Formula  Space group  System  Functional  Remark  Result  measured
Zr2Fe3Co  R-3m  -  r²SCAN  -  interband ε2 (0.5 eV) 52; interband ε2 (0.75 eV) 34; interband ε2 (1 eV) 32; interband ε2 (1.25 eV) 36; interband ε2 (1.5 eV) 36; interband ε2 (2 eV) 25  -
Ni$_{2}$Pd$_{9}$Pt  P4/mmm, no. 123  -  r²SCAN  -  log moment slope with log volume 0.64; hydrostatic bulk modulus 185 GPa  -
Th$_{7}$Ir$_{3}$  P6$_{3}$mc, no. 186  -  r²SCAN  -  bulk modulus 80 GPa  -
MgZnNiO$_{3}$  P3m1, no. 156  -  r²SCAN  the magnetic order is undecided  net moment 0.0 μB/atom  -
Fm-3m MgS(100) on Pna21 CdP2(100), fit 2  -  -  r²SCAN+rVV10 with HSE06 band edges  -  valence offset (film less substrate) -1.48 eV; conduction offset (film less substrate) 0.235 eV  -
Li$_{4}$TlF$_{7}$  F-43m, no. 216  at a temperature of 300 K  r²SCAN  -  frequency below which heat is carried (50%) 55 cm-1; frequency below which heat is carried (90%) 237 cm-1  -
α-zinc metaphosphate  -  electron transport  HSE06 + spin-orbit coupling  -  Seebeck coefficient at 300 K (doping 1e+18 per cm³) -396 μV/K; Seebeck coefficient at 300 K (doping 1e+19 per cm³) -206 μV/K; Seebeck coefficient at 300 K (doping 1e+20 per cm³) -65 μV/K  -
Cu2HgPbS4  I-42m  +2% biaxial strain in the (001) plane  WC  -  lowest optical phonon at the zone centre (negative if imaginary) 44.83 cm⁻¹  -
RbNaGeO3  Pna21  -  r²SCAN shifted to the HSE06 gap  -  onset of direct absorption at 1 per μm 5.33 eV; calculated onset above band gap 0.31 eV; onset of direct absorption at 10 per μm 6.18 eV; direct absorption at 589 nm 0.00 per μm; efficiency of an ideal solar cell 0.5 μm thick by direct absorption 0.0 %  -
KNaO  P4/nmm, no. 129  -  r²SCAN  -  field gradient Vzz (K) -0.76 ×10²¹ V/m²; field gradient's asymmetry (K) 0.00; quadrupole coupling size (K) 1.11 MHz; highest NQR line (K) 0.557 MHz; field gradient Vzz (Na) 0.37 ×10²¹ V/m²; field gradient's asymmetry (Na) 0.00  -
Cd$_{2}$SbAs$_{3}$  C2, no. 5  -  r²SCAN+rVV10  -  net moment 0.0 μB/atom  -
cubic TaIr$_{3}$(110) deposited on rhombohedral LaAlO$_{3}$(10-14)  -  -  r²SCAN+rVV10  this method failed a lab check: work of separation  work of separation 2.65 J/m²  -
Sr3V2O8  R-3m  +3% biaxial strain in the (10-10) plane, other dimensions held  r²SCAN+SOC  -  energy relative to the unstrained cell 16.66 meV/atom; mean in-plane stress, positive in tension 5.748 GPa  -
zinc telluride (ZnTe)  P6$_{4}$22, no. 181  -  r²SCAN+rVV10 and r²SCAN  -  hole Frohlich coupling 0.648; hole polaron binding 14 meV; hole polaron mass 0.38 m_e; mean longitudinal polar phonon 22 meV  -
LiNbO3-type magnesium metastannate  -  -  r²SCAN  -  largest shear thickness coupling k2 0.2 %; largest clamped film e31f 0.29 C/m²; largest harvesting figure 0.8 GPa  -
Zn$_{2}$SeS  R3m, no. 160  $\mathrm{Se_{Zn}}$ defect, crystallographic site 3a located at 0, 0, 0  r²SCAN with HSE06 band edges  further charges may be stable  emission width at 300 K (hole capture at charge -2) 0.44 eV  -
Nb$_{5}$VIr$_{2}$  P-4m2, no. 115  -  r²SCAN  -  resistivity times mean free path along worst axis 15.0 ×10⁻¹⁶ Ω m²  -
Ba$_{6}$AgIn  I4/mmm, no. 139  -  r²SCAN  -  net moment 0.0 μB/atom  -
Cd2Zn3O5  Cm  +2.4% uniaxial strain along [100]  HSE  -  calculated smallest direct gap 1.599 eV; energy relative to the unstrained cell 3.268 meV/atom; uniaxial stress, positive in tension 3.294 GPa  Cd0.4Zn0.6O (alloy, wurtzite, P63mc): optical gap = 2.95 eV (direct, electrodeposited polycrystalline film, optical transmission)
Mg2V3O8  P63mc  on the lattice of Mg2Mo3O8  HISS  -  largest spin moment on one atom 0.854 μB  -
demicheleite-(I) (bismuth sulfoiodide)  -  -  r²SCAN+rVV10  -  field gradient Vzz (Bi) -32.1 ×10²¹ V/m²; field gradient's asymmetry (Bi) 0.25; quadrupole coupling size (Bi) 328 MHz; highest NQR line (Bi) 54.4 MHz; field gradient Vzz (S) -5.65 ×10²¹ V/m²; field gradient's asymmetry (S) 0.71  -
SrCa$_{7}$Mn$_{6}$Ti$_{2}$O$_{22}$  P1, no. 1  -  HSE  -  calculated gap of one spin 2.80 eV  -
Ti3Nb2Mo  P21/m  -  r²SCAN  -  net moment 0.0 μB/atom  -
Bi4Ti3O12  Pc  -  r²SCAN shifted to the HSE06 gap + spin-orbit coupling  -  onset of direct absorption at 1 per μm 4.01 eV; calculated onset above band gap 0.32 eV; onset of direct absorption at 10 per μm 4.31 eV; direct absorption at 589 nm 0.00 per μm; efficiency of an ideal solar cell 0.5 μm thick by direct absorption 0.1 %  -
Zr$_{2}$Pd$_{2}$InBi  I-42d, no. 122  hole carriers  HSE06 + spin-orbit coupling  -  Seebeck coefficient at 900 K (doping 1e+18 per cm³) -120 μV/K; Seebeck coefficient at 900 K (doping 1e+19 per cm³) 120 μV/K; Seebeck coefficient at 900 K (doping 1e+20 per cm³) 317 μV/K; Seebeck coefficient at 900 K (doping 1e+21 per cm³) 149 μV/K  -
MnAuTe$_{2}$  R-3m, no. 166  -  r²SCAN+rVV10  -  energy of formation -0.2 eV/atom  -
L10 FePt  P4/mmm  -  r²SCAN+D4  -  energy of formation -0.3 eV/atom  formation enthalpy = -45.9 kJ/mol
Sr$_{2}$LaV$_{3}$O$_{9}$  C2/m, no. 12  -  r²SCAN+U  -  mean electron mass 1.50 m_e  -
Cr$_{2}$RuRh  Cm, no. 8  -  r²SCAN  -  mean field temperature 1240 K; Curie Weiss temperature -869 K; magnon bandwidth 356 meV  -
BaSeF$_{6}$  R-3m, no. 166  -  r²SCAN + spin-orbit coupling  -  valence spin splitting 0.00 meV; valence spin splitting coefficient α 0.00 eV Å; conduction spin splitting 0.00 meV; conduction spin splitting coefficient α 0.00 eV Å  -
SrSb$_{2}$F$_{12}$  P-1, no. 2  $\mathrm{H_{i}}$ defect  DD-RSH-CAM  further charges may be stable  transition level above valence band (+1/-1) 8.36 eV; transition level below conduction band (+1/-1) 3.19 eV  -
Ta$_{3}$SeIBr$_{6}$  P3m1, no. 156  -  r²SCAN+rVV10  -  nearest neighbours (Ta–Se) 2.53 Å; nearest neighbours (Ta–Br) 2.55 Å; nearest neighbours (Ta–I) 2.97 Å  -